At the DFT-r2SCAN level, AuNb₃Ta₄ (Pmmm, No. 47) shows a shear elastic modulus of 64.1 GPa, a Young modulus of 174 GPa, a Poisson ratio (ν) of 0.35, a ρ of 14 g cm⁻³, a modulus of hydrostatic compression of 197 GPa and an elastic anisotropy (universal index) of 0.05.

According to DFT-r2SCAN, ZrGaF₅ (P2₁/c, No. 14) has an ε(0) of 17.

According to a hybrid's calculation of manganese's light (HSE06 ΔSCF on r2SCAN+U's structure, scaled to measurement), olivine-type GaYCaO₄ has an E_em(Mn²⁺) of 1.76 eV.

According to r2SCAN+rVV10, the (100) face of W₃RbO₇F₅ (C2/m, No. 12) has a depth of the valence band maximum below the vacuum level in semilocal DFT of 8.99 eV and a surface semi-local DFT electron affinity (EA) of 6.52 eV.

At the r2SCAN+rVV10 level, ML ZrS₂ in contact with Pd (110) shows an ideal work of separation (unrelaxed) of 1.766 J/m^2, an interfacial separation d_int of 1.785 Å, a work function Φ of the contact of 4.855 eV and a sheet-induced vacuum level shift of 0.545 eV.

At the DFT-r2SCAN level, Mo₂ScBi₃O₁₂ (C2/c, No. 15) shows a Mo–O nearest-neighbor distance of 1.74 Å, a Sc–O nearest-neighbor distance of 2.09 Å and a Bi–O nearest-neighbor distance of 2.16 Å.

At the r2SCAN+rVV10 with HSE06 band edges level, Sr-site Li (LiSr) in AgLaSrSe₂S (Cmcm, No. 63) (at the defect's most favorable μ limit) (remark: further charges may be stable) shows a defect formation energy E^f for a mid-gap Fermi level of 0.58 eV.

According to DFT-r2SCAN, Ga₂Ag₂GeO₆ (C2/m, No. 12) has a directionally averaged hole effective mass (harmonic mean) of 1.855 mₑ and a highest Gamma-point phonon wavenumber of the calculated cell of 672.1 cm⁻¹.

According to r2SCAN+U, NiV3O8 (P1) has a hydrostatic pressure coefficient of the energy gap of -30.4 meV/GPa, a computed V(dE_g/dV) of 4.52 eV, a computed change in the smallest direct energy gap per unit volumetric strain of 3.70 eV, a log-log slope of magnetic moment versus volume of 0.05 and a modulus of hydrostatic compression of 148 GPa.

According to DFT-r2SCAN, RuFe₃Sc₂ (R3̄m, No. 166) has a scandium 3d density of states at the Fermi energy per eV per scandium atom of 0.27, an iron 3d density of states at the Fermi energy per eV per iron atom of 0.38 and a ruthenium 4d density of states at the Fermi energy per eV per ruthenium atom of 0.58.

At the DFT-HSE06 level, ZnCo2S4 (Fd-3m) shows a computed minimum direct band gap of 2.49 eV.

According to r2SCAN+rVV10 with HSE06 band edges, monolayer WSeS stacked on monolayer PtSe₂ (remark: this method failed a lab check: barrier for holes) has a valence band offset E_v(PtSe₂) − E_v(WSeS) of 0.052 eV.

At the DFT-r2SCAN level, LaInP2S6 (P21) shows a shear elastic modulus of 12 GPa and a Young modulus of 31 GPa.

At the DFT-PBEsol level, WNbGe₂Si₂ (C2/m, No. 12) shows a formation energy of -0.4 eV/atom.

According to the learned potential PET-MAD, at its own relaxed structure and not DFT's, RuSi₃As₃ (Pbca, No. 61) has a MLIP-relaxed volume of 18.90 Å^3/atom, an E_f (MLIP energies, MLIP-relaxed geometries) of -0.166 eV/atom and a ΔE_MLIP vs. competing phases (all phases MLIP-relaxed) of 123 meV atom⁻¹.

At the r2SCAN+rVV10 level, Ba(110) on CaO(001) (rock salt structure) shows an equilibrium interface separation d_eq of 3.03 Å.

At the r2SCAN+U+rVV10 level, Fe₂YI₈ (C2/m, No. 12) shows a 4d orbital population per Y atom (occupied states) of 1.8, a 3d orbital population per Fe atom (occupied states) of 6.2, an occupied Fe 3d band centre relative to the VBM of -5.49 eV, a 5p orbital population per I atom (occupied states) of 5.3 and an occupied I 5p band centre relative to the VBM of -1.90 eV.

According to DFT-PBEsol, Sc₃O (P6₃/mcm, No. 193) has a lowest optical phonon frequency at Γ (imaginary shown as negative) of 164.8 cm⁻¹, a ρ_ph(300 K) in the ab plane of 51.61 uOhm cm, a phonon-limited resistivity along the c axis at room temperature of 29.00 uOhm cm, a dimensionless electron–phonon coupling λ_el-ph of 0.295 and a 300 K electron mean free path of 3.813 nm.

At the SevenNet-l3i5 (machine-learned potential) level, HgZnCuBS₄ (I4̄, No. 82) (remark: doubtful: the cell and its end members may not have kept one structure) shows a formation energy referenced to the I4̄ phases of CuHg₂BS₄ and CuZn₂BS₄ of -3.596 meV atom⁻¹.

According to EAM (force field), AgCo₇ (P6̄m2, No. 187) has a bulk elastic modulus of 171 GPa.

At the DFT-r2SCAN level, Rh2ZnAl (P4/mmm) shows a bulk elastic modulus of 207 GPa.

According to r2SCAN + spin-orbit coupling, Cu₂CaK₂Br₆ (C2/m, No. 12) has a valence-band spin-splitting energy of 0.00 meV, a linear-in-k valence-band spin-splitting parameter of 0.00 eV Å, a conduction-band spin splitting of 0.00 meV and a spin-splitting strength α in the conduction band of 0.00 eV Å.

At the DFT-r2SCAN level, NaErPO₄F (C2/m, No. 12) shows a 46 component of the elastic stiffness tensor in Voigt notation of -17.0 GPa.

According to DFT-r2SCAN, a neutral Si-site vacancy (VSi) in Si₃C (P4̄m2, No. 115) (1a site (0, 0, 0), Si-rich conditions) has a ΔE_f without atomic relaxation of 2.03 eV.

According to r2SCAN+U, Ba4Fe2WMoO12 (C2) has a mean atoms-in-molecules (AIM) charge on Ba of 1.60 e, a mean atoms-in-molecules (AIM) charge on Fe of 1.52 e, a mean atoms-in-molecules (AIM) charge on W of 3.14 e, a mean atoms-in-molecules (AIM) charge on Mo of 2.85 e and a mean atoms-in-molecules (AIM) charge on O of -1.29 e.

According to DFT-r2SCAN, calcite CaCO₃ (R3̄c, No. 167) has an electron density-of-states effective mass of 3.4 mₑ, an effective conduction band density of states (300 K) of 1.6e+20 per cm³, a gap to the next-higher conduction band of 0.00 eV, a hole effective mass m_p* of 3.3 mₑ, a density of states effective mass of holes of 8.6 mₑ and a N_V (300 K) of 6.3e+20 per cm³.

According to DFT-r2SCAN, MnCo7 (Fm-3m) has an elongation of the equilibrium crystal shape of 1, a flatness of the Wulff polyhedron of 1, a Wulff-averaged surface energy of 2.486 J/m^2, an E_form (5 nm NP) of 0.215 eV/atom and a particle sphericity from the Wulff construction of 0.97.

According to r2SCAN+rVV10, Ag2AuSnSe4 (I-42m) has a 400–700 nm absorption cross section per volume of a sphere in water in the small-particle limit of 13 μm²/μm³ and a 700–1350 nm absorption cross section per volume of a sphere in water in the small-particle limit of 11 μm²/μm³.

According to DFT-HSE06, YOS (Cmce, No. 64) has a computed energy gap of 2.2 eV.

According to DFT-r2SCAN, Sn₂Ge₃S₂Te₃ (Cm, No. 8) (+0.5% [100] uniaxial strain) has a computed energy gap of 0.5 eV.

At the r2SCAN with HSE06 band edges level, a La-site vacancy (VLa) in LaHPo (P6̄m2, No. 187) shows a (2+/+) double donor level above the valence band of 0.21 eV, a (2+/+) double donor level below the conduction band of 2.02 eV, a (+/-) transition level above the valence band of 0.47 eV, a (+/-) transition level below the conduction band of 1.76 eV, a (-/3-) transition level above the valence band of 1.73 eV and a (-/3-) transition level below the conduction band of 0.51 eV.

At the r2SCAN with dielectric-dependent hybrid r2SCAN band edges level, SiO2 on Si(110), abrupt model (remark: the glass was annealed by switching bonds; doubtful; this method missed its lab check) shows an IPE threshold of 4.38 eV.